Calculated properties

formula	space group	case	measured	method	remark	result
TaV2W3	Amm2, #38	-	-	PET-OMAD-S (machine-learned potential)	-	V/N 15 Å³ per atom
2H-NbSe2	-	substitutional Ru impurity at the Nb site, 1 out of 8	-	r²SCAN+D3(BJ)	doubtful: the average over energy may be far from the value at the Fermi level itself, and can even change the other way	DOS near EF (about ±0.4 eV) 0.482 states/eV per atom
AgCu2AsS4	I-42m	As on Cu's site, in the growth that favours it most	-	r²SCAN with HSE06 band edges	-	defect formation energy of the +2 charge state for EF at the valence band edge 1.50 eV; defect formation energy of the 0 charge state for EF at the valence band edge 2.01 eV; defect formation energy of the -1 charge state for EF at the valence band edge 2.97 eV; defect formation energy of the -2 charge state for EF at the valence band edge 3.78 eV
C34H20F4O2	P-1, #2	under 6 GPa pressure	-	PBEsol+D3(BJ)	doubtful	electron effective mass m* 1.91 m₀
a-Ti0.57Zr0.23Pb0.2Ox	-	-	-	r²SCAN+rVV10	a learned potential made the glass	mass per unit volume 5.37 g/cm³
LaCu6Ga4	P-6m2	-	-	DFT (r2SCAN)	-	Ga 4s orbital occupancy per atom 1.3; Ga 4s-band center vs. EF (occupied states) -6.66 eV; Ga 4p orbital occupancy per atom 2.6; Ga 4p-band center vs. EF (occupied states) -3.28 eV
AgSCl	Cm, #8	-	-	r²SCAN+rVV10	-	electric field gradient (EFG) Vzz at chlorine nuclei -8.31 ×10²¹ V/m²; chlorine electric field gradient (EFG) asymmetry parameter 0.45; magnitude of e²qQ/h at the Cl site 16.4 MHz; highest pure quadrupole resonance frequency of chlorine 8.48 MHz
ZrNbC2	R-3m, #166	As interstitial defect	-	DFT (r2SCAN)	with one C atom pushed out of its site	binding energy Eb of one inserted As atom -5.94 eV; lattice volume expansion due to a single arsenic interstitial 25.3 Å³
Sr9Ni7O21	R-3c, #167	-	-	r²SCAN+U	-	Ni–O nearest-neighbor distance 1.82 Å; Sr–O nearest-neighbor distance 2.40 Å
Ba2NpZrO6	C2/m	-	-	DFT (r2SCAN)	-	energy above the convex hull 11 meV atom⁻¹; cohesion energy 6.62 eV per atom; theoretical density 7.28 g/cm³; energy of formation including the spin-orbit interaction -3.506 eV per atom
CuGaOS	P21/c, #14	electrons as charge carriers	-	r²SCAN + spin-orbit coupling	The undoped crystal's own electrons and holes change the coefficient by 10 μV/K or more up to 10¹⁸ per cm³ at 600 K and up to 10¹⁹ at 900 K, and the second set's often at heavier doping and lower temperature too. Those values hang on the gap, and on giving electrons and holes the same relaxation time. r2SCAN usually makes a gap too narrow. HSE06 gives these bands a gap of 1.33 eV	thermopower S with 1e+18 carriers/cm³ at 600 K -288 μV K⁻¹; thermopower S with 1e+19 carriers/cm³ at 600 K -186 μV K⁻¹; thermopower S with 1e+20 carriers/cm³ at 600 K -65 μV K⁻¹
Cs2ThI2Br4	C2/m, #12	-	-	MGGAC	doubtful	hole eff. mass (directional harmonic avg.) 2.333 m₀
luzonite-type In0.75Ga0.25As	P-43m, #215	-	-	r²SCAN+rVV10	-	average linear thermal expansivity at T = 300 K 5.6 ×10⁻⁶ K⁻¹; mean coefficient of linear thermal expansion from 300 to 1000 K 6.0 ×10⁻⁶ K⁻¹; fully quasi-harmonic thermal expansion coefficient at 300 K 5.8 ×10⁻⁶ K⁻¹; thermodynamic Gruneisen parameter (300 K) 0.71; rate of pressure rise with temperature at constant volume at 300 K 1.0 MPa/K; relative volume increase due to zero-point motion 0.32 % of volume
Au2Pb	Fd-3m, #227	-	volume = 20.75 Å³/atom (diffraction)	DFT (r2SCAN)	-	V/N 22 Å³ per atom
AlSb on amorphous HfO2	-	-	-	DFT (r2SCAN)	a learned potential made the glass; this method failed a lab check: effective work function on HfO₂	eWF 3.452 eV
fergusonite LaNbO4	C2/c	interstitial O, in the growth that favours it most	-	r²SCAN with HSE06 band edges	further charges may be stable	defect formation energy E^f for a mid-gap Fermi level 1.64 eV
FePd2Se2	Ibam	-	-	DFT (PBEsol)	-	theoretical density 9.24 g/cm³; signed distance to the hull of all other phases (positive above) -17 meV atom⁻¹; electronic density of states at the Fermi level N(EF) 0.31 per eV per atom
(001) Ba3Bi2Se6 surface	C2/m, #12	outermost layer Se, subsurface Ba, from the bulk band edges	-	hybrid DFT (HSE06)	-	surface IP 5.2 eV
ScPtSi3	Cmmm, #65	-	-	DFT (r2SCAN)	-	3d-projected local density of states at the Fermi level per eV per scandium atom 0.52; 5d-projected local density of states at the Fermi level per eV per platinum atom 0.10; 3p-projected local density of states at the Fermi level per eV per silicon atom 0.14
La5AlSn2	I4/mcm, #140	-	-	DFT (r2SCAN)	-	average Bader charge of La 1.02 e; average Bader charge of Al -1.87 e; average Bader charge of Sn -1.62 e
Li2SnTeO6	Pnn2	-	-	DFT (r2SCAN)	without LO-TO splitting	maximum zone-center phonon frequency (no LO-TO splitting) 776 cm^-1
Y2Pd3	Cmce	-	-	DFT (r2SCAN)	-	electric field gradient (EFG) Vzz at yttrium nuclei -3.23 ×10²¹ V/m²; yttrium electric field gradient (EFG) asymmetry parameter 0.37
YSc2Ru	P4/mmm	Sc and Y on each other's sites, charge: 0	-	DFT (r2SCAN)	-	defect formation energy E_form of a closely spaced antisite pair 0.34 eV
MnCr2Ti3(PO4)6	P1, #1	-	-	r²SCAN+U	-	electric field gradient (EFG) Vzz at manganese nuclei 3.28 ×10²¹ V/m²; manganese electric field gradient (EFG) asymmetry parameter 0.77; magnitude of e²qQ/h at the Mn site 26.2 MHz; highest pure quadrupole resonance frequency of manganese 7.20 MHz
Hf6GaP2	P-62m	-	-	DFT (r2SCAN)	-	DOS near EF (about ±0.2 eV) 0.246 states/eV per atom
SrCa2Se3	P-3m1, #164	-	-	r²SCAN+rVV10 and r²SCAN	-	frequency of the most intense IR-active phonon 176 cm^-1; intensity of the strongest IR band 974 km/mol; total IR intensity 1583 km/mol; highest LO frequency of the IR-active modes 259 cm^-1
RbYS2	P63/mmc, #194	biaxially strained by +2.25% in the (10-10) plane	-	hybrid DFT (HSE06)	-	lowest zone-centre optic mode frequency (negative when imaginary) 40.26 cm^-1
P6/mmm TaB2(0001) on F-43m InP(111)B, fit 2	-	-	-	r²SCAN+rVV10	-	minimum interfacial distance 2.51 Å; interfacial dipole -0.178 eV
amorphous Al42Hf36Y22 oxide	-	-	-	DFT (r2SCAN)	a learned potential made the glass	DC dielectric constant 15.3
ZnAl2Se2S2	C2, #5	-	-	r²SCAN+rVV10	-	V/N 22 Å³ per atom
CaCu2Si8O20	P-421c, #114	-	-	DFT (r2SCAN)	-	electric field gradient (EFG) Vzz at calcium nuclei -0.95 ×10²¹ V/m²; calcium electric field gradient (EFG) asymmetry parameter 0.00; magnitude of e²qQ/h at the Ca site 0.942 MHz; highest pure quadrupole resonance frequency of calcium 0.202 MHz; electric field gradient (EFG) Vzz at copper nuclei -14.6 ×10²¹ V/m²; copper electric field gradient (EFG) asymmetry parameter 0.15
luzonite Ga3AlAs4	P-43m	holes	-	r²SCAN + spin-orbit coupling	-	maximum PF/τ at 300 K with a Seebeck coefficient of at least 100 μV/K in magnitude 7.1 ×10¹⁰ W/(m K² s); maximum PF/τ at 600 K with a Seebeck coefficient of at least 100 μV/K in magnitude 31 ×10¹⁰ W/(m K² s)